Zn₄Pt₂GaSi (P6̄m2)
functional: r²SCAN-L
volume: 15.6 Å³/atom

NaCl-type TmTe, 4f states included as valence states
functional: PBE+U
volume: 32.9 Å³/atom
experiment: volume = 27.67 Å³/atom (diffraction)

ordered W₀.₂₅Mo₀.₇₅ (P2/m)
functional: r2SCAN
modulus of elasticity in shear: 135 GPa
tensile modulus: 350 GPa
negative ratio of transverse to axial strain: 0.30
calculated density: 12.5 g/cm3
bulk modulus (K): 285 GPa
universal elastic anisotropy (AU): 0.16

2H-MoTe₂ (P6₃/mmc)
functional: HSE06
computed smallest valence-to-conduction band separation at the same k-point: 1.40 eV
computed band gap in the presence of spin-orbit coupling: 1.14 eV
computed spin-orbit-corrected direct band-gap energy: 1.26 eV
experiment: smallest direct gap = 1.03 eV (room-temperature photoluminescence), band gap = 1.0 eV (indirect, bulk)

Au₂HfAl (Fm3̄m)
functional: r2SCAN
calculated density: 14.02 g/cm3
formation energy ΔEcp relative to the most competing phases: 51 meV/atom
cohesion energy: 4.72 eV per atom
total DOS at the Fermi energy: 0.26 per eV per atom

TiNi₆Sn (P4/mmm)
functional: r2SCAN
NN Ni–Ni separation: 2.51 Å
nearest-neighbour Ti–Ni distance: 2.51 Å
nearest-neighbour Ni–Sn distance: 2.57 Å

AlP0.6875Sb0.3125/Al0.9375Ga0.0625P on GaAs(001)
functional: HSE06 + SOC
conduction band offset Ec(Al₀.₉₃₇₅Ga₀.₀₆₂₅P) − Ec(AlP₀.₆₈₇₅Sb₀.₃₁₂₅): -0.267 eV
valence band offset Ev(AlP₀.₆₈₇₅Sb₀.₃₁₂₅) − Ev(Al₀.₉₃₇₅Ga₀.₀₆₂₅P): 0.713 eV
computed bandgap of AlP₀.₆₈₇₅Sb₀.₃₁₂₅: 1.42 eV
computed bandgap of Al₀.₉₃₇₅Ga₀.₀₆₂₅P: 1.87 eV

SrCu₂Se₂ (Fddd)
functional: HSE06
computed energy gap: 1.48 eV

CdO (P42/mnm)
functional: r2SCAN
valence-band hole effective mass within the ab plane: 2.1 m₀
mh* along c: 0.29 m₀

SnNS (P2₁/c), electron carriers
functional: HSE06 + SOC
S (900 K, doping 1e+18 cm⁻³): -655 μV/K
S (900 K, doping 1e+19 cm⁻³): -457 μV/K
S (900 K, doping 1e+20 cm⁻³): -264 μV/K
S (900 K, doping 1e+21 cm⁻³): -107 μV/K

RbSmO₂ (R3̄m), substitutional zirconium impurity at the samarium site (Zr(Sm))
functional: HSE06
remark: further charges may be stable; 4f levels left out
(+1/0) charge transition level above the VBM: 4.90 eV
donor ionization energy (+1/0): 0.03 eV

Ca₃Si₈P₁₄ (P2₁/c), substitutional selenium impurity at the phosphorus site (Se(P)), Wyckoff position 4e at (0.41, 0.1, 0.29)
functional: r²SCAN with HSE06 band edges
zero-phonon line (ZPL) for hole capture at q = 0: 1.04 eV
dFC (hole capture, initial charge state 0): 0.61 eV
average vibrational quantum for hole capture by a center of charge 0: 25 meV
lower bound to the Huang-Rhys S factor for hole capture at a centre in charge state 0: 24.9
classical barrier for nonradiative hole capture in charge state 0: 0.07 eV

ZrCuIn (F4̄3m)
functional: HSE06
computed energy gap: 0.00 eV

Rb₂TiF₅ (Immm)
functional: r²SCAN+U
hull distance: 5 meV/atom
calculated density: 3.47 g/cm3

CaGe(BO₃)₂ (R3̄), substitutional lithium impurity at the calcium site (Li(Ca))
functional: DD-RSH-CAM
remark: further charges may be stable
acceptor ionization energy (0/-1): 2.67 eV
(0/-1) charge transition level below the CBM: 6.31 eV

CdZn(SeCN)4 (I-4)
functional: r2SCAN
electron band mass: 1.50 m₀